First-principles data

rev-vdW-DF2 gives tetradymite-type Bi<sub>2</sub>Se<sub>2</sub>Te a calculated widest gap in the density of states around E<sub>F</sub> of 0.550 eV and a calculated HOMO-LUMO gap of 0.550 eV. Measurements on Bi2Se2Te (alloy, R-3m) find a band gap of 0.25 eV (ARPES at 10-80 K).
r²SCAN predicts that CaFeRhAs<sub>2</sub> in I-4m2, #119 has an antiferromagnetic ordering temperature of 333 K, a MFA critical temperature T<sub>c</sub> of 631 K, a Weiss constant θ of -410 K and a magnon bandwidth of 172 meV.
r²SCAN gives SrPdAu4 in F-43m a reflectance at 450 nm of 49 %, a reflectance at 550 nm of 54 %, a reflectance at 633 nm of 66 % and a reflectance at 650 nm of 68 %.
r²SCAN gives lithium niobite (LiNbO<sub>2</sub>) a net spin moment of 0.00 μB per atom.
PET-OMAD-S (machine-learned potential) predicts that Rb<sub>4</sub>Pt<sub>2</sub>S<sub>2</sub>TeSe in Cm, #8 has a compression modulus of 30 GPa.
HLE16 gives NaGaSe<sub>2</sub>O<sub>8</sub> in C2/m, #12 (on the lattice of AgGaSe2O8) a mean clamped-ion dielectric constant of 2.630 and a directionally averaged long-wavelength refractive index of 1.622.
derived from AMSET without the carriers' screening of phonons (r2SCAN's bands fitted to HSE06's, with spin-orbit coupling), and from the phonons' Boltzmann equation (r2SCAN+rVV10) gives AgHg<sub>2</sub>AlTe<sub>4</sub> in I-42m, #121 a figure of merit zT at room temperature and optimal hole doping, with κ<sub>l</sub> from first principles of 0.296.
r2SCAN+U predicts that Na<sub>3</sub>CoIn<sub>3</sub>O<sub>8</sub> in R-3m, #166 has an abs(C<sub>Q</sub>) for Co of 137 MHz, a highest-frequency Co NQR line of 29.3 MHz, a zz component of the In electric-field-gradient tensor in its principal axis system of 10.0 ×10²¹ V/m², a η of the EFG at In of 0.20, an abs(C<sub>Q</sub>) for In of 188 MHz and a highest-frequency In NQR line of 31.2 MHz.
r²SCAN gives a substitutionally disordered alloy of Gd<sub>2.167</sub>Y<sub>0.833</sub>GaO<sub>6</sub> in Cmc2<sub>1</sub>, #36 a mixing energy of 1.3 meV per atom, a mixing enthalpy interaction parameter of 0.021 eV per shared site, a ρ<sub>calc</sub> of 7.04 g/cc and a relative volume deviation from Vegard's law of 0.0 %.
r2SCAN+rVV10 gives Cu<sub>2</sub>HgI<sub>2</sub>Cl<sub>2</sub> in P2, #3 a ΔE(VB1–VB2) of 0.00 eV.
r²SCAN gives Cr5Rh in Cmmm a net spin moment of 0.53 μB per atom.
r²SCAN gives 4H-Ge in P6<sub>3</sub>/mmc, #194 (+2.4% biaxial strain in the (11-20) plane) a minimum optical phonon frequency ω<sub>min</sub> at the Γ point (imaginary modes negative) of 52.31 1/cm.
HSE06 predicts that CaRu<sub>2</sub>GeP in Fmm2, #42 has a DOS within ~0.4 eV of E<sub>F</sub> of 0.333 states/eV per atom and a highest Γ-point phonon frequency of the simulation cell of 395.4 1/cm.
r2SCAN+rVV10 predicts that CH<sub>10</sub>AlFN<sub>2</sub>O<sub>6</sub>P<sub>2</sub> in Cmcm, #63 has an average vibrational frequency of the fluorine atoms of 331 1/cm.
r²SCAN predicts that CaIrSb in Pnma, #62 has a modulus of rigidity of 38.6 GPa, a Young's modulus of elasticity of 103 GPa, a negative ratio of transverse to axial strain of 0.34, a ρ<sub>calc</sub> of 9.07 g/cc, a bulk modulus (K) of 103 GPa and a universal anisotropy factor A<sub>U</sub> of 0.45.
r2SCAN+rVV10 gives Sb(N<sub>3</sub>)<sub>3</sub> in P-1, #2 a Sb 5s orbital occupancy per atom of 1.8, an occupied Sb 5s band center relative to the valence band maximum of -7.34 eV, a Sb 5p orbital occupancy per atom of 1.8, an occupied Sb 5p band center relative to the valence band maximum of -4.92 eV, a N 2p orbital occupancy per atom of 3.2 and an occupied N 2p band center relative to the valence band maximum of -5.06 eV.
r²SCAN predicts that NdNiRu in Imma, #74 has a modulus of rigidity of 41 GPa and a Young's modulus of elasticity of 111 GPa.
r²SCAN predicts that the (100) surface of NiPd3 in P4/mmm (ending in half a plane of NiPd over 2 Pd) has a site-projected magnetic moment of the outermost Ni atoms of 1.18 μ_B and a site-projected magnetic moment of the outermost Pd atoms of 0.29 μ_B.
r²SCAN predicts that Mg<sub>5</sub>Au<sub>6</sub>Ge in Cmmm, #65 has a reflectance at 450 nm of 79 %, a reflectance at 550 nm of 78 %, a reflectance at 633 nm of 79 % and a reflectance at 650 nm of 79 %.
r²SCAN gives MgAg<sub>3</sub>Al<sub>2</sub> in P4/mmm, #123 a silver 4d density of states at the Fermi energy per eV per silver atom of 0.044 and an aluminum 3p density of states at the Fermi energy per eV per aluminum atom of 0.23.
GAM gives KBiSeTe in R3m, #160 (remark: without LO-TO splitting) a top zone-centre optical mode of 126 1/cm.
r2SCAN+rVV10 gives amorphous In77Sn17Ga6 oxide (remark: a learned potential made the glass) a Born effective charge averaged over Ga atoms of 3.02 e, a Born effective charge averaged over In atoms of 3.28 e, a Born effective charge averaged over O atoms of -2.13 e and a Born effective charge averaged over Sn atoms of 3.97 e.
HSE06 gives Pb<sub>2</sub>Hg<sub>3</sub>Se<sub>2</sub>Te<sub>3</sub> in C2/m, #12 a calculated energy band gap of 0.00 eV.
HSE06 gives C11H15N5OS2 in P-1 a calculated energy band gap of 4.52 eV.
HSE06 gives NbBr<sub>4</sub> in C2/m, #12 a calculated energy band gap of 1.76 eV.
r²SCAN predicts that SrPt2In2 in P21/m has a lightness in the CIE L*a*b* color space of 84, a redness (a*) of -2, a b* coordinate in CIELAB colour space of 9 and a chroma C* of 10.
HSE06 predicts that Cd<sub>2</sub>URuO<sub>8</sub> in Cmmm, #65 has a calculated E<sub>g</sub> (direct) of 1.14 eV, a calculated band gap with SOC of 0.99 eV and a calculated SOC-corrected minimum direct gap of 1.15 eV.
HSE06 gives CsRbGeF6 in P312 a calculated E<sub>g</sub> (direct) of 8.04 eV and a calculated band gap with SOC of 8.03 eV.
r²SCAN predicts that HfVRh<sub>4</sub>Zn<sub>2</sub> in P4/mmm, #123 has a Zn 3d orbital occupancy per atom of 10 and an occupied Zn 3d band centre relative to E<sub>F</sub> of -7.39 eV.
GGA-PBEsol gives Cd<sub>4</sub>Zn<sub>4</sub>S<sub>7</sub>Se in P3m1, #156 (on the lattice of Mg4Zn4S7Se) a minimum optical phonon frequency ω<sub>min</sub> at the Γ point (imaginary modes negative) of 15.31 1/cm.
r²SCAN gives K<sub>2</sub>PdSnSe<sub>4</sub> in I4/mcm, #140 a heat of formation of -0.90 eV atom⁻¹.
r2SCAN+rVV10 with HSE06 band edges predicts that Pnma Sr2Ge(001) on Pnna SnWO4(010) has a VBO (Sr<sub>2</sub>Ge − SnWO<sub>4</sub>) of 1.60 eV and a CBO (Sr<sub>2</sub>Ge − SnWO<sub>4</sub>) of 0.606 eV.